DFT results

VMnPd3 (space group C2/c); DFT (r2SCAN); convex hull distance ΔE_hull: 47 meV per atom; energy of cohesion: 4.40 eV/atom; electronic DOS g(E_F): 0.59 per eV per atom; γ_bare: 6.95 mJ/(mol K²); calculated density: 9.64 g/cm3
Gd₁₆Ir₄In₄O (space group F4̄3m); DFT (r2SCAN); convex hull distance ΔE_hull: 2 meV per atom; energy of cohesion: 5.02 eV/atom; electronic DOS g(E_F): 0.62 per eV per atom; γ_bare: 36.8 mJ/(mol K²); calculated density: 9.65 g/cm3; ΔE_f with SOC: -0.806 eV/atom
Pd₄BiAs₃ (space group Imm2); DFT (r2SCAN); convex hull distance ΔE_hull: 36 meV per atom; energy of cohesion: 3.72 eV/atom; electronic DOS g(E_F): 0.42 per eV per atom; γ_bare: 7.84 mJ/(mol K²); calculated density: 9.66 g/cm3; ΔE_f with SOC: -0.292 eV/atom
Sr2NiPtO6 (space group Cm); r²SCAN+U; convex hull distance ΔE_hull: 42 meV per atom; electronic DOS g(E_F): 0.51 per eV per atom; γ_bare: 12.1 mJ/(mol K²); calculated density: 7.13 g/cm3; ΔE_f with SOC: -1.821 eV/atom
Mg6Ag3Ga (space group P21/m); DFT (r2SCAN); convex hull distance ΔE_hull: 27 meV per atom; energy of cohesion: 2.32 eV/atom; electronic DOS g(E_F): 0.27 per eV per atom; γ_bare: 6.4 mJ/(mol K²); calculated density: 4.77 g/cm3
Ag₅Au₁₂Ga₂ (space group C2/m); DFT (r2SCAN); convex hull distance ΔE_hull: 34 meV per atom; energy of cohesion: 3.28 eV/atom; electronic DOS g(E_F): 0.24 per eV per atom; γ_bare: 11.0 mJ/(mol K²); calculated density: 15.07 g/cm3; ΔE_f with SOC: -0.066 eV/atom
Eu2GaI (space group P21/m); r²SCAN+rVV10; convex hull distance ΔE_hull: 0.0 meV per atom; energy of cohesion: 3.37 eV/atom; electronic DOS g(E_F): 0.48 per eV per atom; γ_bare: 4.48 mJ/(mol K²); calculated density: 6.69 g/cm3; ΔE_f with SOC: -1.047 eV/atom
Y9In3C2 (space group P-3m1); DFT (r2SCAN); convex hull distance ΔE_hull: 1 meV per atom; energy of cohesion: 4.85 eV/atom; electronic DOS g(E_F): 0.49 per eV per atom; γ_bare: 16.1 mJ/(mol K²); calculated density: 5.47 g/cm3
LaAgGa2Al (space group I-4m2); DFT (r2SCAN); convex hull distance ΔE_hull: 0.0 meV per atom; energy of cohesion: 3.78 eV/atom; electronic DOS g(E_F): 0.25 per eV per atom; γ_bare: 2.95 mJ/(mol K²); calculated density: 6.71 g/cm3
ScTi₂PtN (space group I4/mcm); DFT (r2SCAN); convex hull distance ΔE_hull: 0.0 meV per atom; energy of cohesion: 6.21 eV/atom; electronic DOS g(E_F): 0.29 per eV per atom; γ_bare: 3.45 mJ/(mol K²); calculated density: 8.05 g/cm3; ΔE_f with SOC: -1.441 eV/atom
Nb₄Re (space group R3̄m); DFT (r2SCAN); convex hull distance ΔE_hull: 0.0 meV per atom; energy of cohesion: 6.85 eV/atom; electronic DOS g(E_F): 0.75 per eV per atom; γ_bare: 8.85 mJ/(mol K²); calculated density: 10.79 g/cm3; ΔE_f with SOC: -0.188 eV/atom
Rh2FeSi (space group Cmcm); DFT (r2SCAN); convex hull distance ΔE_hull: 76 meV per atom; energy of cohesion: 5.59 eV/atom; electronic DOS g(E_F): 0.45 per eV per atom; γ_bare: 4.24 mJ/(mol K²); calculated density: 9.09 g/cm3
NiAs (space group P-6m2); DFT (r2SCAN); convex hull distance ΔE_hull: 81 meV per atom; energy of cohesion: 3.98 eV/atom; electronic DOS g(E_F): 0.56 per eV per atom; γ_bare: 2.66 mJ/(mol K²); calculated density: 7.75 g/cm3; vs observed: NiAs (nickeline, P63/mmc): density = 7.784 g/cm³
HoGa6 (space group P4/nbm); DFT (r2SCAN); convex hull distance ΔE_hull: 0.0 meV per atom; electronic DOS g(E_F): 0.15 per eV per atom; γ_bare: 2.45 mJ/(mol K²); calculated density: 7.42 g/cm3
NiFeTe₃ (space group P6̄c2); DFT (r2SCAN); convex hull distance ΔE_hull: 114 meV per atom; energy of cohesion: 3.30 eV/atom; electronic DOS g(E_F): 0.64 per eV per atom; γ_bare: 7.55 mJ/(mol K²); calculated density: 7.47 g/cm3; ΔE_f with SOC: -0.073 eV/atom
Rb₃Ag₂HgBr₉ (space group P3̄m1); r²SCAN+rVV10; convex hull distance ΔE_hull: 22 meV per atom; energy of cohesion: 2.59 eV/atom; electronic DOS g(E_F): 0.22 per eV per atom; γ_bare: 8.0 mJ/(mol K²); calculated density: 4.93 g/cm3; ΔE_f with SOC: -1.059 eV/atom
AuCu3-type uranium trialuminide (UAl3); DFT (r2SCAN); convex hull distance ΔE_hull: 0.0 meV per atom; energy of cohesion: 4.34 eV/atom; electronic DOS g(E_F): 0.50 per eV per atom; γ_bare: 4.68 mJ/(mol K²); calculated density: 6.72 g/cm3; ΔE_f with SOC: -0.289 eV/atom; vs observed: Sommerfeld coefficient = 43.2 mJ/(mol K²), density = 6.8 g/cm³ (AuCu3 type, X-ray density), formation enthalpy = -27.3 kcal/mol (298 K)
Zr4FeRh (space group P4/mcc); DFT (r2SCAN); convex hull distance ΔE_hull: 53 meV per atom; energy of cohesion: 5.77 eV/atom; electronic DOS g(E_F): 0.90 per eV per atom; γ_bare: 12.66 mJ/(mol K²); calculated density: 7.44 g/cm3
Y5AgZn4 (space group P4/mmm); DFT (r2SCAN); convex hull distance ΔE_hull: 0.0 meV per atom; energy of cohesion: 3.31 eV/atom; electronic DOS g(E_F): 0.87 per eV per atom; γ_bare: 20.6 mJ/(mol K²); calculated density: 5.91 g/cm3
Sc4MgAg (space group P4/mmm); DFT (r2SCAN); convex hull distance ΔE_hull: 20 meV per atom; energy of cohesion: 3.54 eV/atom; electronic DOS g(E_F): 0.67 per eV per atom; γ_bare: 9.48 mJ/(mol K²); calculated density: 3.78 g/cm3
CoPd5 (space group R32); DFT (r2SCAN); convex hull distance ΔE_hull: 43 meV per atom; energy of cohesion: 4.18 eV/atom; electronic DOS g(E_F): 1.19 per eV per atom; γ_bare: 16.80 mJ/(mol K²); calculated density: 11.24 g/cm3
CrGe₂ (space group Pnma); DFT (r2SCAN); convex hull distance ΔE_hull: 133 meV per atom; energy of cohesion: 3.62 eV/atom; electronic DOS g(E_F): 0.32 per eV per atom; γ_bare: 2.28 mJ/(mol K²); calculated density: 7.04 g/cm3
Ni₅Pt₇ (space group C2); DFT (r2SCAN); convex hull distance ΔE_hull: 48 meV per atom; energy of cohesion: 5.33 eV/atom; electronic DOS g(E_F): 1.06 per eV per atom; γ_bare: 29.9 mJ/(mol K²); calculated density: 16.85 g/cm3; ΔE_f with SOC: -0.073 eV/atom
Pt₆AuAl (space group P4/mmm); DFT (r2SCAN); convex hull distance ΔE_hull: 44 meV per atom; energy of cohesion: 5.47 eV/atom; electronic DOS g(E_F): 1.01 per eV per atom; γ_bare: 18.96 mJ/(mol K²); calculated density: 18.96 g/cm3; ΔE_f with SOC: -0.316 eV/atom